Within r2SCAN, a (100)-oriented orthorhombic HfMnSi surface [Pnma] (terminated by a half layer of Hf over Hf and, on the other side, terminated by a half layer of Hf over Mn) is found to have a mean surface excess energy per unit area of 2.57 J/m2 and a mean surface stress (f$_{xx}$ + f$_{yy}$)/2 (tension positive) of 0.6 N/m.
Within HSE06, rhombohedral CoCO$_3$ [R$\bar{3}$c] is found to have an elastic tensor component C$_{33}$ of 156 GPa, an elastic tensor component C$_{44}$ of 51.1 GPa and an elastic tensor component C$_{66}$ of 75.3 GPa.
orthorhombic LaRh$_2$Bi [Pnma] was studied in r2SCAN, where its g(E$_F$) equals 0.80 per eV per atom.
Experimentally, unstrained Ga2S3 (α) has a band gap of 3.42 eV (77 K, transmission and reflectivity). monoclinic Ga$_2$S$_3$ [Cm] (-0.8% uniaxial strain parallel to [001]) was studied in LDA, where its computed band gap equals 1.2 eV.
TlCuZrSe3 [Cmcm] was studied in r2SCAN, where its bandgap pressure coefficient α$_P$ equals 1.8 meV/GPa, its computed slope of E$_g$ versus the natural logarithm of volume equals -0.07 eV, its computed direct band gap deformation potential ∂E$_g$,dir/∂ln V equals -0.07 eV and its modulus of hydrostatic compression equals 37.9 GPa.
Within HSE06, a (101)-oriented tetragonal Ag$_2$AlBS$_4$ surface [I$\bar{4}$] (terminated by S over B, from the bulk band edges) is found to have a surface EA of 3.5 eV.
Within r2SCAN, La migration by the interstitial mechanism in ZnTe (zinc-blende, charge +3) (remark: The r2SCAN search in the smaller supercell gave a path whose top lies 0.3 eV above this path's highest saddle in that same cell; this method missed its lab check) is found to have an E$_{mig}$ for diffusion in three dimensions of 0.65 eV.
monoclinic In$_2$Se$_5$ [C2/m] was studied in HSE06, where its computed band gap equals 1.5 eV.
Within r²SCAN+rVV10, monoclinic Ba$_2$GaSbO [P2$_1$/m] (at a temperature of 300 K) is found to have a lattice component of thermal conductivity (κ$_l$) of 2.5 W/m-K, a κ$_{lat}$ without phonon-isotope scattering of 2.5 W/m-K, a phonon thermal conductivity for a grain size of 100 nm of 1.7 W/m-K, a phonon thermal diffusivity of 1.9 mm²/s, an isochoric heat capacity per unit volume of 1.31 MJ/(m³ K) and a heat-capacity-weighted phonon–phonon linewidth in per cent of frequency of 1.5.
In experiments on KBr (Fm-3m), the highest zone-centre phonon is 115 cm⁻¹ (film, far-infrared transmission). rock-salt KBr was studied in AM05 (remark: without LO-TO splitting), where its maximum zone-center phonon frequency (no LO-TO splitting) equals 98 cm-1.
C12H18N2O3S [P-1] was studied in r²SCAN+rVV10, where its 44 component of the elastic stiffness tensor in Voigt notation equals 8.8 GPa, its 55 component of the elastic stiffness tensor in Voigt notation equals 6.3 GPa, its 66 component of the elastic stiffness tensor in Voigt notation equals 4.0 GPa, its 14 component of the elastic stiffness tensor in Voigt notation equals 0.3 GPa, its 15 component of the elastic stiffness tensor in Voigt notation equals 4.0 GPa and its 16 component of the elastic stiffness tensor in Voigt notation equals 1.4 GPa.
Within r²SCAN+rVV10, monoclinic C$_{13}$H$_{13}$N$_3$O$_2$ [P2$_1$] is found to have a B$_0$ of 12 GPa.
monoclinic TlCuRhBr$_6$ [C2] was studied in r²SCAN+rVV10, where its formation energy relative to the convex hull equals 66 meV per atom, its E$_{coh}$ per atom equals 2.90 eV atom⁻¹, its density equals 5.38 g cm⁻³ and its formation energy with SOC equals -0.520 eV atom⁻¹.
Within r²SCAN+rVV10, rhombohedral PaOI [R$\bar{3}$m] is found to have a 5p orbital population per I atom (occupied states) of 5.1 and a normalized first moment of the occupied I 5p projected density of states about the VBM of -4.05 eV.
Within r2SCAN, monoclinic EuSbO$_4$ [P2$_1$/c] is found to have a site-resolved magnetic moment (Eu) of 5.95 μ_B.
Within r2SCAN, hexagonal MgTa$_2$B$_6$ [P6/mmm] is found to have an electronic density of states near the Fermi level (within about 0.2 eV) of 0.138 states/eV per atom, a Hill-averaged shear modulus G$_H$ of 244.0 GPa, a Young's modulus (Voigt–Reuss–Hill average) of 560.4 GPa, an elastic tensor component C$_{11}$ of 636.7 GPa, an elastic tensor component C$_{12}$ of 84.50 GPa and an elastic tensor component C$_{13}$ of 120.1 GPa.
Within r2SCAN, a (103)-oriented tetragonal Cu$_2$MgSiS$_4$ surface [I$\bar{4}$2m] (terminated by Cu over S and, on the other side, terminated by S over Si) is found to have a mean surface excess energy per unit area of 0.63 J/m2, an E$_{SS}$ − E$_V$ (filled surface states) of 0.12 eV, an E$_{CBM}$ − E$_{SS}$ (lowest unoccupied surface state) of 0.65 eV and a mean surface stress (f$_{xx}$ + f$_{yy}$)/2 (tension positive) of 0.2 N/m.
monoclinic Cd$_2$AuPuO$_6$ [C2/m] was studied in HSE06, where its computed E$_g$^dir equals 3.07 eV.
Within r²SCAN with spin–orbit coupling, rhombohedral AgMnCl$_3$ [R$\bar{3}$] is found to have a magnetic anisotropy constant K of -0.18 MJ/m³ and a magnetocrystalline anisotropy (MCA) of -0.13 meV per magnetic atom.
The Cu$_{\mathrm{Pd}}$ defect in monoclinic MnPdO$_4$ [P2$_1$/c] (1/6 substitution) was studied in PBEsol+DMFT, where its max. long-lived d moment (PM state) equals 2.885 μ_B and its maximum short-time (τ = 0) d-shell moment equals 3.100 μ_B.
Within r2SCAN, hexagonal SrBi$_2$O$_6$ [P6$_3$/mcm] (remark: without LO-TO splitting) is found to have a maximum zone-center phonon frequency (no LO-TO splitting) of 578 cm-1.
Within r²SCAN+rVV10 with HSE06 band edges, the TiO$_2$ (112) (I4$_1$/amd)/TlCl (100) interface is found to have a valence band step from TlCl to TiO$_2$ of -3.10 eV and a conduction band step from TlCl to TiO$_2$ of -1.77 eV.
monoclinic SrScBS$_4$ [P2$_1$/m] was studied in r2SCAN, where its formation energy relative to the convex hull equals 81 meV per atom, its E$_{coh}$ per atom equals 5.03 eV atom⁻¹ and its density equals 3.23 g cm⁻³.
rhombohedral BaSrSeTe [R3m] was studied in PBEsol, where its computed E$_g$ (direct) equals 2.033 eV.